First-principles data

fcc Al / r2SCAN, at 300 K with vibrations / equilibrium volume at 300 K (r2SCAN + phonons) 16.21 Å³ per atom; vs experimental value: volume = 16.41 Å³/atom (diffraction)